Calculated properties

Within r2SCAN+rVV10, C22H28Br2N4O2PdS2 (space group P-1) is found to have a mean Bader effective charge QB of Br of -0.47 e.
GaCrSbO6 (space group P42nm) (600 K) was studied in r2SCAN+U, where its median mean free path of heat-carrying phonons equals 19 nm, its median vg (heat carriers) equals 3.9 km s⁻¹ and its median lifetime of heat-carrying phonons equals 4.0 ps.
Within r2SCAN, La5RuAg4 (space group P4/mmm) is found to have a net magnetic moment μ of 0.0 μB/atom.
Ta3Ir4Cu (space group Pmmm) was studied in PBEsol, where its density of electronic states g(E) within roughly 0.2 eV on either side of the Fermi level equals 0.775 states/eV per atom, its arithmetic mean of the Voigt and Reuss shear moduli equals 105.3 GPa, its Young's modulus (Voigt–Reuss–Hill average) equals 281.9 GPa, its ν (Hill average) equals 0.338, its longitudinal wave velocity of the polycrystalline aggregate equals 4.754 km s⁻¹ and its polycrystalline shear wave velocity equals 2.350 km s⁻¹.
Free carriers (electrons) in KCuZrSe3 (space group Cmcm) was studied in HSE06 + spin-orbit coupling, where its maximum S²σ/τ at 300 K equals 22 ×10¹⁰ W/(m K² s), its maximum S²σ/τ at 600 K equals 42 ×10¹⁰ W/(m K² s) and its maximum S²σ/τ at 900 K equals 54 ×10¹⁰ W/(m K² s).
YThCrCoSi4 (space group Pmmn) was studied in r2SCAN, where its largest atom-resolved magnetic moment equals 2.93 μ_B, its spontaneous magnetization equals 0.00 T, its Fermi-level spin polarization magnitude equals 0.00 % and its energy of the lowest non-ferromagnetic order relative to the ferromagnetic state equals -226 meV per magnetic atom.
AgCuGa2SeSTe2 (space group P1) was studied in MS2 (remark: doubtful: it includes the strain energy of another functional's geometry), where its enthalpy of formation equals -0.3 eV/atom.
Within AMSET without the carriers' screening of phonons (r2SCAN's bands fitted to HSE06's, with spin-orbit coupling), TlCu3S2 (space group Pbcn) is found to have a Fröhlich scattering fraction for holes in the impurity-free crystal at 900 K of 95 %, a best-to-worst-axis S²σ ratio at 900 K from AMSET, at the hole concentration that maximises the best-axis S²σ of 12.0, a (S²σ)_max for hole doping along the highest-PF axis (AMSET, T = 900 K) of 20.5 μW/(cm K²), a σ (p = 10¹⁹ cm⁻³, 900 K, AMSET) of 8 S/cm and a hole mobility at p = 10¹⁹ cm⁻³ and 900 K (AMSET) of 5 cm²/Vs.
Experimentally, InSe (R3m) has a band gap of 1.26 eV (300 K, Photoluminescence). rhombohedral InSe was studied in HSE06+D3(BJ), where its calculated E_gap equals 1.2 eV.
Rb2BaPa2S7 (space group I4/mmm) was studied in r2SCAN+rVV10, where its electron effective mass equals 3.00 m_0.
Within r2SCAN+rVV10, C12H14N4O2 (space group P21/c) is found to have an effective mass of electrons along the crystallographic b axis of 2.8 m_0, an electron effective mass m* along a direction tilted 8° from the reciprocal axis a* of 3.7 m_0 and an electron effective mass me* at 8° from c of 5.9 m_0.
Within r2SCAN+rVV10 with HSE06 band edges, P63/mmc Mo2GaC(0001) on P42/nmc ZrO2(001) (remark: this method failed a lab check: a barrier's change between two metals on one substrate) is found to have an n-type SBH of 1.35 eV and a p-type SBH of 4.34 eV.
TiVMn2S8 (space group P-1) was studied in r2SCAN+rVV10, where its enthalpy of formation equals -1.1 eV/atom.
Within r2SCAN+rVV10 with HSE06 band edges, the cubic SiGe(110)/cubic Rb2S(110) heterojunction is found to have a valence-band offset (SiGe minus Rb2S) of 2.62 eV and a conduction-band offset (SiGe minus Rb2S) of 0.66 eV.
trigonal HfSe2(0001) deposited on rhombohedral MgAl2Se4(0001) was studied in r2SCAN+rVV10, where its work of separation per unit area equals 0.265 J m⁻², its shortest interatomic distance across the interface equals 3.88 Å and its interface dipole potential equals 0.0423 eV.
SrTi4N6 (space group Cmcm) was studied in r2SCAN, where its mean Bader atomic volume of strontium equals 14.3 Å3, its mean Bader atomic volume of titanium equals 7.6 Å3 and its mean Bader atomic volume of nitrogen equals 12.7 Å3.